Simulation summary

With r2SCAN, we obtain for CsNb6S8 [P-3] an average atomic basin volume of cesium from Bader analysis of 30.1 Å3, an average atomic basin volume of niobium from Bader analysis of 13.5 Å3 and an average atomic basin volume of sulfur from Bader analysis of 21.5 Å3.

With r²SCAN with HSE06 band edges, we obtain for a sulfur-for-fluorine substitution (S(F)) in tetragonal Ba₂ZnF₆ [I4/mmm, No. 139] (4c position, (x, y, z) = (0, 0.5, 0)) (remark: further charges may be stable) a ZPL position for electron capture by a center of charge 0 of 4.78 eV, a Franck-Condon shift dFC for capture of an electron by a center of charge 0 of 1.56 eV, an average vibrational quantum for electron capture by a centre of charge 0 of 36 meV, a Huang–Rhys factor S (lower bound, electron capture, q = 0) of 43.3 and a luminescence band maximum for radiative capture of an electron by the defect with charge 0 of 3.23 eV.

Calculations on hexagonal NaAgTe [P6₃/mmc, No. 194] with PBEsol (remark: doubtful: the gap is so narrow that the bands may be inverted) yield a harmonic average of the effective mass of holes over crystal directions of 0.061 m_e.

Calculations on tetragonal La₂Y₄Sb₃N₂ [I4/mmm, No. 139] with r²SCAN+rVV10 yield a N_5d(EF) of La in states/(eV·La atom) of 1.27, a N_4f(EF) of La in states/(eV·La atom) of 0.085, a N_4d(EF) of Y in states/(eV·Y atom) of 0.60, a N_5s(EF) of Sb in states/(eV·Sb atom) of 0.004, a N_5p(EF) of Sb in states/(eV·Sb atom) of 0.061 and a N_2p(EF) of N in states/(eV·N atom) of 0.058.

With r²SCAN+SOC, we obtain for monoclinic Co₂Pt [C2/m, No. 12] a spin-only magnetisation of 1.36 T.

Calculations on I41/amd TiO2(112) on Fd-3m Si(100) with r²SCAN+rVV10 with HSE06 band edges yield a band offset VBM(TiO₂) − VBM(Si) of -3.38 eV and a band offset CBM(TiO₂) − CBM(Si) of -0.901 eV. In the lab, the interface of Si with TiO2 (amorphous) shows a conduction band offset of 0.1 eV (TiO2's edge is the higher, film). In the lab, the interface of Si with TiO2 (anatase) shows a valence band offset of 1 eV (Si's edge is the higher, film, amorphous interfacial layer present, temperature-dependent leakage current).

With LDA, we obtain for ZrTe [P-6m2] (+0.8% biaxial strain in the (10-10) plane) a mean atomic volume of 23.3 Å3/atom. Experimentally, unstrained ZrTe (P-6m2) has a volume of 23.63 Å³/atom (diffraction).

Calculations on trigonal ZnAg [P3̄m1, No. 164] with r2SCAN yield a mean atomic volume of 15.8 Å3/atom. Experimentally, ZnAg (Pm-3m) has a volume of 15.72 Å³/atom (diffraction).

Calculations on cubic ScZrFe₂ [Fm3̄m, No. 225] with r2SCAN yield an optical reflectivity R at 450 nm of 48 %, an optical reflectivity R at 550 nm of 57 %, an optical reflectivity R at 633 nm of 59 % and an optical reflectivity R at 650 nm of 59 %.

With r2SCAN, we obtain for cubic EuPtGe [P2₁3, No. 198] a shear modulus of elasticity of 20.0 GPa, a Young's modulus of elasticity of 55.5 GPa, a Poisson's coefficient ν of 0.39, a density of 10 g/cm3, a bulk modulus of 83.8 GPa and an elastic anisotropy (universal index) of 0.86.

With r²SCAN+rVV10, we obtain for monoclinic ordered ZnSnSb₀.₅As₁.₅ [C2, No. 5] an electric field gradient Vzz at Sb of -27.0 ×10²¹ V/m², a Sb quadrupolar asymmetry parameter ηQ of 0.59, a Sb NQCC (absolute value) of 355 MHz and a highest NQR transition frequency for Sb of 100 MHz.

Calculations on monoclinic Rb₃YAc₂S₆ [C2/m, No. 12] with r²SCAN+rVV10 yield an energy above the convex hull of 15 meV atom⁻¹, a cohesion energy of 4.92 eV per atom, a density of 4.48 g/cm3 and an energy of formation including the spin-orbit interaction of -2.167 eV per atom.

Calculations on monoclinic MnSn₅Br₁₂ [C2/m, No. 12] with r²SCAN+U+rVV10 yield a mean atomic volume of 32.6 Å3/atom.

Calculations on tetragonal BeCuS₂ [P4̄m2, No. 115] with r2SCAN yield a mean atomic volume of 15.8 Å3/atom.

Calculations on rhombohedral WSTe [R3m, No. 160] (+2% isotropic strain within the (0001) plane) with HISS yield a computed band-gap energy of 0.62 eV.

With r2SCAN, we obtain for orthorhombic CaYCuSe₃ [Cmcm, No. 63] (remark: elastically unstable) a density of 5.10 g/cm3.

Calculations on the AlSb/Al₀.₅₆₂₅Ga₀.₄₃₇₅Sb heterojunction, strained to AlSb (110) with HSE06+SOC yield a band offset CBM(Al₀.₅₆₂₅Ga₀.₄₃₇₅Sb) − CBM(AlSb) of -0.134 eV, a band offset VBM(AlSb) − VBM(Al₀.₅₆₂₅Ga₀.₄₃₇₅Sb) of -0.220 eV, a computed band gap Eg of AlSb of 1.543 eV and a computed band gap Eg of Al₀.₅₆₂₅Ga₀.₄₃₇₅Sb of 1.189 eV.

Calculations on tetragonal TaNbMoRh [P4mm, No. 99] with r2SCAN yield an absorption cross section per unit volume of a small sphere in water from 400 to 700 nm of 9.6 μm²/μm³ and an absorption cross section per unit volume of a small sphere in water from 700 to 1350 nm of 3.3 μm²/μm³.

With PBEsol, we obtain for Sc4PAsSb2 [P2/m] a B0 of 84 GPa.

Calculations on orthorhombic Ca₃TeSeS [Imm2, No. 44] with r²SCAN+rVV10 yield a B0 of 51 GPa.

Calculations on ω-Zr [P6/mmm] with r2SCAN yield a plasma frequency of 4.0 eV, an rms electron speed at EF of 0.41 ×10⁶ m/s, a ħω_ln of 15 meV, a coupling-weighted RMS phonon energy of 16 meV, a product λ⟨ω²⟩ of electron-phonon coupling strength and mean-square phonon energy of 150 meV² and a phonon energy ħω where cumulative λ(ω) reaches λ/2 of 15 meV.

Calculations on triclinic C₆H₁₆Cl₂P₂Sn [P1̄, No. 2] with r²SCAN+rVV10 yield an average net Bader charge per Sn atom of 0.99 e, an average net Bader charge per C atom of -0.68 e, an average net Bader charge per P atom of 1.73 e, an average net Bader charge per H atom of 0.07 e and an average net Bader charge per Cl atom of -0.74 e.

Calculations on trigonal In₂AlN₃ [P3m1, No. 156] (-2% isotropic strain within the (0001) plane) with PBEsol yield a frequency of the lowest Γ-point optical mode (negative values denote imaginary frequencies) of 66.05 cm-1, an orientation-averaged phonon thermal conductivity at room temperature of 63.96 W/mK, a κ_lat ⊥ c at room temperature of 73.60 W/mK, a lattice thermal conductivity in the c direction at room temperature of 44.70 W/mK and a κl,avg (300 K, no isotope scattering) of 64.41 W/mK.

Calculations on Fe12P5 [R32] with r2SCAN (remark: metallic, and in good metals electrons carry most of the heat) yield a B/G ratio of 2.02, a longitudinal wave velocity of 6.29 km s⁻¹, a S-wave velocity VS of 3.44 km s⁻¹, a Debye velocity of 3.83 km s⁻¹, a ΘD of 510 K and a κ_min of 1.5 W/mK.